{"formula": "GaScSiO5", "sg": "P-1", "xc": "DFT-r2SCAN", "computed smallest valence-to-conduction band separation at the same k-point [eV]": 3.42}
{"formula": "Zn3YN3", "sg": "P6_3/mmc", "xc": "DFT-HSE06", "computed smallest valence-to-conduction band separation at the same k-point [eV]": 1.85, "computed E_gap with SO coupling [eV]": 1.83}
{"formula": "C16H14Cl2N2", "sg": "P-1", "xc": "DFT-HSE06", "computed smallest valence-to-conduction band separation at the same k-point [eV]": 4.14, "computed E_gap with SO coupling [eV]": 4.10}
{"formula": "rubidium hydroxide", "sg": "P2_1/m", "xc": "DFT-HSE06", "computed smallest valence-to-conduction band separation at the same k-point [eV]": 5.00, "computed E_gap with SO coupling [eV]": 4.93}
{"formula": "UCeBa2O6", "sg": "I4/m", "xc": "DFT-HSE06", "computed smallest valence-to-conduction band separation at the same k-point [eV]": 2.91}
{"formula": "WO2F2", "sg": "Cmcm", "xc": "GW (G₀W₀@r2SCAN)", "computed smallest valence-to-conduction band separation at the same k-point [eV]": 6.30, "renormalisation factor Z at the valence-band maximum": 0.76, "quasiparticle renormalization factor Z at the CBM": 0.81, "computed E_gap with SO coupling [eV]": 4.83, "computed minimum direct band gap with spin-orbit coupling [eV]": 6.06}
{"formula": "(NH4)4(UO2)2(C2O4)3(SCN)2·2H2O", "sg": "P-1", "xc": "r2SCAN+rVV10", "computed smallest valence-to-conduction band separation at the same k-point [eV]": 1.92, "computed E_gap with SO coupling [eV]": 1.71}
{"formula": "C5H3ClCuN2O2", "sg": "Pbcm", "xc": "DFT-HSE06", "computed smallest valence-to-conduction band separation at the same k-point [eV]": 2.94}
{"formula": "thallium selenoiodide", "sg": "P4/mnc", "xc": "HSEsol", "computed smallest valence-to-conduction band separation at the same k-point [eV]": 1.83, "lab value": "band gap = 1.86 eV"}
{"formula": "AlFeSrGe2", "sg": "P3m1", "xc": "DFT-r2SCAN", "computed smallest valence-to-conduction band separation at the same k-point [eV]": 0.28}
{"formula": "BiCmO3", "sg": "C2/m", "xc": "DFT-HSE06", "computed smallest valence-to-conduction band separation at the same k-point [eV]": 3.07, "computed E_gap with SO coupling [eV]": 2.22}
{"formula": "SnIn4Se4", "sg": "Pa-3", "xc": "r2SCAN+rVV10", "computed smallest valence-to-conduction band separation at the same k-point [eV]": 1.37, "computed E_gap with SO coupling [eV]": 1.25, "lab value": "band gap = 1.6 eV (powder, diffuse reflectance UV-visible spectroscopy)"}
{"formula": "CdBi4S7", "sg": "Cm", "xc": "DFT-HSE06", "computed smallest valence-to-conduction band separation at the same k-point [eV]": 1.74, "computed E_gap with SO coupling [eV]": 0.91, "computed minimum direct band gap with spin-orbit coupling [eV]": 0.95}
{"formula": "Al5AgTe8", "sg": "P-42m", "xc": "DFT-HSE06", "computed smallest valence-to-conduction band separation at the same k-point [eV]": 1.69, "computed E_gap with SO coupling [eV]": 1.63, "computed minimum direct band gap with spin-orbit coupling [eV]": 1.66}
{"formula": "Ba3Sb2P4", "sg": "P2_1", "xc": "DFT-r2SCAN", "computed smallest valence-to-conduction band separation at the same k-point [eV]": 1.00}
{"formula": "AuHgO2", "sg": "P-1", "xc": "DFT-HSE06", "computed smallest valence-to-conduction band separation at the same k-point [eV]": 1.79, "computed E_gap with SO coupling [eV]": 1.33, "computed minimum direct band gap with spin-orbit coupling [eV]": 1.77}